Ti$_{9}$Ir$_{7}$N$_{2}$ in Pm$\bar{3}$m, #221
functional: r²SCAN
remark: the magnetic order is undecided
maximum atomic magnetic moment μ$_{max}$: 0.21 μ_B
magnetic polarization J: 0.09 T
abs((N_↑ − N_↓)/(N_↑ + N_↓)) at E$_{F}$: 54 %
energy gain of the FM state over the most stable alternative spin configuration: -0.7 meV per magnetic atom

BiTiSbO$_{6}$ in P$\bar{3}$1c, #163, (10$\bar{1}$0) facet, half a plane of Bi$_{2}$O$_{4}$ termination above TiSb
functional: r²SCAN
mean of the two principal surface stresses (tension positive): -0.2 N/m

scheelite-type CaMoO$_{4}$, single point on the r2SCAN geometry
functional: G0W0 from PBE
calculated direct band gap: 5.60 eV
experiment: band gap = 4.76 eV (single crystal, optical absorption edge)

CaCd$_{3}$F$_{8}$ in Pm$\bar{3}$m, #221
functional: r²SCAN
formation enthalpy: -2.9 eV atom⁻¹

R-3m PdCoO2(01-12) on F-43m BN(110)
functional: r2SCAN+rVV10
shortest film–substrate distance: 1.48 Å
interfacial dipole: -0.649 eV

MgY$_{3}$N in R$\bar{3}$c, #167
functional: PBEsol
DOS near E$_{F}$ (about ±0.2 eV): 0.964 states/eV per atom

TiFe$_{4}$In in F$\bar{4}$3m, #216
functional: r²SCAN
volume per atom: 14 Å3/atom

Sc$_{3}$PtGa$_{2}$Al$_{3}$ in P$\bar{6}$2m, #189
functional: r²SCAN
V$_{zz}$(Sc): -1.46 ×10²¹ V/m²
Sc quadrupolar asymmetry parameter η$_{Q}$: 0.74
magnitude of the Sc quadrupole coupling constant: 7.75 MHz
highest-frequency Sc NQR line: 1.56 MHz
V$_{zz}$(Ga): -4.58 ×10²¹ V/m²
Ga quadrupolar asymmetry parameter η$_{Q}$: 0.00

Pd$_{3}$VTe$_{4}$ in R3m, #160
functional: r2SCAN+rVV10
imaginary dielectric function ε$_{2}$ (interband only) at 3 eV: 11
imaginary dielectric function ε$_{2}$ (interband only) at 5 eV: 4.0

LaAgSnTe$_{3}$ in Cmcm, #63
functional: r2SCAN+rVV10 shifted to the HSE06 gap
calculated absorption onset energy minus bandgap: 0.79 eV
direct absorption edge (α = 10 μm⁻¹): 2.01 eV
α$_{dir}$(589 nm): 14 per μm
limiting efficiency of a 0.5-micrometre-thick solar cell based on the direct absorption spectrum: 13.5 %

AlMoSbO6 in P-31c
functional: r²SCAN
conduction-band effective mass: 9.90 m₀

WMnGaC in P-6m2
functional: PET-OMat-S (machine-learned potential)
volume per atom: 12 Å3/atom

LaMgIn5 in P4/mmm
functional: r²SCAN
remark: metallic, and in good metals electrons carry most of the heat
K/μ: 2.00
speed of sound (longitudinal): 3.48 km/s
v$_{t}$: 1.91 km/s
mean sound velocity v$_{m}$: 2.13 km/s
Debye characteristic temperature: 211 K
minimum lattice thermal conductivity: 0.45 W/(m K)

RuSbAs in Pmn2$_{1}$, #31, CB electrons
functional: HSE06+SOC
maximum PF/τ at 300 K: 7.6 ×10¹⁰ W/(m K² s)
maximum PF/τ at 600 K: 22 ×10¹⁰ W/(m K² s)
maximum PF/τ at 900 K: 44 ×10¹⁰ W/(m K² s)

HfSn$_{2}$S$_{2}$Te$_{3}$Se in Cm, #8
functional: rev-vdW-DF2
calculated band gap: 0.0 eV

TiMnIrGe in F$\bar{4}$3m, #216
functional: r²SCAN
max. thickness-shear k²: 0.5 %
largest effective transverse piezoelectric coefficient of a clamped film: 0.62 C m⁻²
maximum energy harvesting figure of merit: 0.84 GPa

PdZrF$_{6}$ in P$\bar{3}$1c, #163
functional: r²SCAN
elastic stiffness constant C$_{11}$: 44.6 GPa
elastic stiffness constant C$_{12}$: 16.3 GPa
elastic stiffness constant C$_{13}$: 29.8 GPa
elastic stiffness constant C$_{33}$: 73.0 GPa
elastic stiffness constant C$_{44}$: 38.2 GPa
elastic stiffness constant C$_{15}$: -5.4 GPa

Ba$_{2}$YCu$_{4}$O$_{8}$ in Cmmm, #65
functional: r²SCAN
mass density: 6.15 g/cm^3
energy relative to competing phases: -9 meV per atom
cohesive energy per atom: 5.00 eV atom⁻¹
D(E$_{F}$): 0.15 per eV per atom
experiment: density = 6.1 g/cm³

LaPdAu in Cmcm, #63
functional: r²SCAN
N(E$_{F}$) with SOC: 0.44 per eV per atom

Rh$_{2}$Sn in Pnma, #62, (210) facet, RhSn termination above Rh
functional: r²SCAN
mean of the two principal surface stresses (tension positive): 3.2 N/m

Ba12IrPd6 in R-3
functional: r²SCAN
V$_{zz}$(Pd): 4.76 ×10²¹ V/m²
Pd quadrupolar asymmetry parameter η$_{Q}$: 0.70
magnitude of the Pd quadrupole coupling constant: 76.0 MHz
highest-frequency Pd NQR line: 21.1 MHz

cubic perovskite CsEuF$_{3}$
functional: r²SCAN
local magnetic moment on Eu: 6.72 μ_B

Sc$_{4}$CoGa in C2/c, #15
functional: r²SCAN
net magnetic moment μ: 0.2 μB per atom

Sr$_{7}$Hf(BO$_{3}$)$_{6}$ in R$\bar{3}$, #148, (31$\bar{4}$2) facet, 2 O termination above O and BO
functional: r²SCAN
surface formation energy: 1.2 J m-2

La$_{5}$GeSi$_{2}$ in Fmmm, #69
functional: r²SCAN
DOS near E$_{F}$ (about ±0.4 eV): 0.964 states/eV per atom

EuSbO$_{4}$ in P2$_{1}$/c, #14, T/K = 300
functional: r²SCAN
intragranular κ$_{lat}$ along the a axis (grain size 100 nm): 2.3 W/(m K)
lattice thermal conductivity along the b axis within a single 100 nm grain: 4.2 W/(m K)
lattice thermal conductivity along the c axis within a single 100 nm grain: 4.2 W/(m K)

HgGeI4 in C2/m
functional: r2SCAN+rVV10 shifted to the HSE06 gap
calculated absorption onset energy minus bandgap: 0.65 eV
direct absorption edge (α = 10 μm⁻¹): 2.52 eV
α$_{dir}$(589 nm): 0.00 per μm
limiting efficiency of a 0.5-micrometre-thick solar cell based on the direct absorption spectrum: 11.4 %

Y$_{4}$ThAs$_{5}$ in I4/m, #87
functional: r2SCAN with the coupling to phonons
γ (r2SCAN): 5.50 mJ/(mol K²)

DySb2AsSe5S in P21/m
functional: r2SCAN+rVV10
formation enthalpy: -0.7 eV atom⁻¹

2H-CuAlO$_{2}$, at p = 4 GPa
functional: r²SCAN
remark: without LO-TO splitting
ω$_{max}$(Γ): 882 cm^-1
experiment: CuAlO2 (delafossite 3R, R-3m) at ambient pressure: highest zone-centre phonon = 773 cm⁻¹ (powder, 300 K, Raman spectroscopy)

β-Ga$_{2}$O$_{3}$, complex of nitrogen replacing oxygen and zirconium replacing gallium (N$_{\mathrm{O}}$–Zr$_{\mathrm{Ga}}$)
functional: HSE06
metastable transition level ε(4+/3+) measured from the VBM: 0.91 eV
metastable transition level ε(4+/3+) measured down from the CBM: 3.28 eV

Ba2SiTe4 in P21/m
functional: r2SCAN+rVV10
electron effective mass for density of states calculations: 1.2 m₀
effective DOS N$_{c}$ (T = 300 K): 3.2e+19 cm^-3
energy offset of the second conduction band from the first: 0.28 eV
hole effective mass: 0.50 m₀
hole density-of-states effective mass: 1.1 m₀
N$_{v}$ at 300 K: 2.7e+19 cm^-3